{"compound": "C15 HfCo₂", "method": "HSE06+D3", "formation energy [eV per atom]": -0.18, "measured": "formation enthalpy = -118.2 kJ/mol, or -0.4084 eV/atom (298 K, direct synthesis calorimetry)"}
{"compound": "Hf₆Ge", "space_group": "Iba2", "method": "r2SCAN", "density [g/cm³]": 12.85, "energy above competing phases [meV/atom]": 60, "cohesive energy [eV/atom]": 6.25, "states at Fermi level [per eV per atom]": 0.66}
{"compound": "FeSbO₂F₂", "space_group": "C2/c", "method": "r2SCAN+U", "electron mass (at 10° from a) [m_e]": 2.8, "electron mass (at 10° from the normal to the ab plane) [m_e]": 17, "electron mass (along b) [m_e]": 33}
{"compound": "Cs₂CaCl₄", "space_group": "I4/mmm", "method": "r2SCAN", "remark": "without LO-TO splitting", "highest zone-center phonon [cm⁻¹]": 281}